Calculated properties

compound; symmetry; case; functional; remark; result; measured
potassium europium double molybdate (KEuMo₂O₈); P-1; T = 300 K; r2SCAN; -; "frequency at 50% cumulative lattice thermal conductivity for 100 nm grains 56 cm⁻¹; frequency at 90% cumulative lattice thermal conductivity for 100 nm grains 296 cm⁻¹"; -
BaSrSn₂N₄; I-4; -0.5% uniaxial strain parallel to [110]; vdW-DF-cx; -; "elastic strain energy -0.007 meV/atom; tension-positive uniaxial stress 0.014 GPa"; -
Bi₄As₂O₃; P-3m1; -; SevenNet-l3i5+D3(BJ) (machine-learned potential); -; "Hill-averaged shear modulus G_H 5.49 GPa; Young's modulus E in the Hill approximation 16.11 GPa; stiffness matrix element C11 108.1 GPa; stiffness matrix element C12 105.0 GPa; stiffness matrix element C13 54.94 GPa; stiffness matrix element C33 89.92 GPa"; -
Hf₂ZrGe₃; Pnma; -; r2SCAN; -; V/N 18.4 Å^3/atom; -
silver chromium diselenide (AgCrSe₂); R3m; -; r2SCAN; -; magnetization M 0.75 Bohr magnetons per atom; saturation moment per atom 0.7 μB (hexagonal delafossite-type, polar R3m, single crystal, in a saturating field, pulsed-field magnetization)
Ba2Mg3F10; C2/m; -; r2SCAN; -; V/N 13.2 Å^3/atom; -
FeIn₂TeSe₃; P1; -; r²SCAN+rVV10 and PBEsol+U; -; low-frequency dielectric constant 11.8; -
Gd3Zn11; Immm; -; r2SCAN; -; "shear modulus 39.8 GPa; modulus of elasticity 103 GPa; Poisson's ratio σ 0.29; crystal density 7.98 g/cm3; bulk modulus under hydrostatic loading 81.9 GPa; universal anisotropy factor A_U 1.3"; -
Zr₅MnSb₃; P6₃/mcm; antiferromagnetic order between adjacent (0001) planes; PBEsol; -; V/N 20.2 Å^3/atom; -
MnCoAlB2; Amm2; (010) surface, 10.1 Å film; HSE06; -; density of states within about 0.2 eV of the Fermi energy 0.293 states/eV per atom; -
tetragonal zirconium oxysulfide; -; (001) slab; HSE06, as a correction to r²SCAN+rVV10; -; "surface ionisation energy calculated with HSE06 7.02 eV; surface electron affinity χ calculated with HSE06 5.55 eV"; -
SrCu2Zn5; Immm; -; r2SCAN; -; "reflectivity at 450 nm 73 %; reflectivity at 550 nm 80 %; reflectivity at 633 nm 81 %; reflectivity at 650 nm 82 %"; -
ZrTi2Co3; P4/mmm; -; r2SCAN; -; B_0 148 GPa; -
Ti₂CrMn₅B₂; P4/mbm; -; r²SCAN + spin-orbit coupling; -; "orbital moment of Ti for c-axis magnetisation -0.009 μB; orbital moment of Cr for c-axis magnetisation -0.015 μB; orbital moment of Ti for a-axis magnetisation -0.008 μB"; -
Sr₂Pb₂SmCu₃O₈; P4/mmm; -; r²SCAN+U; 4f levels left out; "ΔE_hull 10 meV/atom; crystal density 7.56 g/cm3; total magnetization excluding 4f moments 0.00 μB per formula unit; formation energy per atom including spin-orbit coupling -1.948 eV/atom"; -
AgCd₂InS₄; Pmn2₁; (110) slab; r2SCAN; -; γ_surf 0.35 J/m²; -
CaRuC; P4/nmm; at 1.5 GPa; r2SCAN; -; change in cell volume -2.627 %; -
RbZnAlBr₆; P312; -; PBEsol; -; "Hill-averaged shear modulus G_H 7.51 GPa; Young's modulus E in the Hill approximation 19.68 GPa; stiffness matrix element C11 38.17 GPa; stiffness matrix element C12 16.19 GPa; stiffness matrix element C13 10.21 GPa"; -
Zn₂Ga₄Al₅; P-1; -; r2SCAN; -; "C44 23.7 GPa; C55 15.9 GPa; C66 31.8 GPa; C14 4.2 GPa; C15 -0.6 GPa; C16 0.2 GPa"; -
NbNi4Pt; F-43m; -; r2SCAN; -; "interband ε_2 at 3 eV 18; interband ε_2 at 5 eV 7.5"; -
NbPtAl₂; P4/mmm; +1.5% strain along the [001] axis, no transverse cell relaxation; SevenNet-l3i5 (machine-learned potential); -; "elastic strain energy 1.892 meV/atom; tension-positive uniaxial stress 2.546 GPa"; -
CsCuPo; C2/m; -; r²SCAN+rVV10; -; "ΔE_hull 77 meV/atom; cohesive energy 3.02 eV/atom; crystal density 6.20 g/cm3; formation energy per atom including spin-orbit coupling -0.498 eV/atom"; -
InGaO₃ II; -; (10-10) slab; HSE06, as a correction to r²SCAN+rVV10; -; "surface ionisation energy calculated with HSE06 7.31 eV; electron affinity χ of the lowest-energy surface calculated with HSE06 3.96 eV"; -
Ir₂Si in contact with Si(110); -; -; r2SCAN; -; specific interface energy γ_i -0.16 J/m²; -
Bi₃S₃O₂; I4/mmm; -; SevenNet-0+D3(BJ) (machine-learned potential); -; ΔE_f -0.87 eV/atom; -
RbCaAs; P4/nmm; positive charge carriers (holes); HSE06 + spin-orbit coupling; -; "absolute Seebeck coefficient S(T = 300 K) at doping level N = 1e+18 cm⁻³ 767 μV/K; absolute Seebeck coefficient S(T = 300 K) at doping level N = 1e+19 cm⁻³ 568 μV/K; absolute Seebeck coefficient S(T = 300 K) at doping level N = 1e+20 cm⁻³ 371 μV/K; absolute Seebeck coefficient S(T = 300 K) at doping level N = 1e+21 cm⁻³ 179 μV/K"; -
ThMgGe₂; I4/mmm; -; r2SCAN; -; "V_zz at the Th nucleus 15.3 ×10²¹ V/m²; η_Q(Th) 0.00; magnitude of the Th quadrupole coupling constant 1152 MHz; frequency of the uppermost Th NQR line 346 MHz; V_zz at the Mg nucleus -0.21 ×10²¹ V/m²; η_Q(Mg) 0.00"; -
PmTaBr8; P2/c; -; r²SCAN+rVV10; 4f moments left out; magnetization M 0.00 Bohr magnetons per atom; -
Ba₃In₂P₄; C2/c; T = 300 K; r²SCAN+rVV10; -; "cubic anharmonic force as a percentage of the harmonic force at classical thermal displacements 20; % of heat-carrying phonon scattering from 4ph processes 12; percentage contribution of tunneling to thermal conductivity 8"; -
NbZn₂Ge; P4/mmm; -; PBEsol; -; "stiffness matrix element C13 118.8 GPa; stiffness matrix element C33 146.1 GPa; stiffness matrix element C44 69.59 GPa; ν_H 0.335; longitudinal sound velocity v_l (polycrystalline) 4.974 km/s; transverse elastic wave velocity in the polycrystal 2.479 km/s"; -
BaCrO₃; C222₁; -; r²SCAN+U; -; computed direct gap E_g^dir 0.52 eV; -
Si₀.₄₄B₀.₃₅Al₀.₂₁Ox glass; -; -; r²SCAN with HSE06's shift; a learned potential made the glass; "computed optical band gap (Tauc) 7.239 eV; n at 633 nm 1.479"; -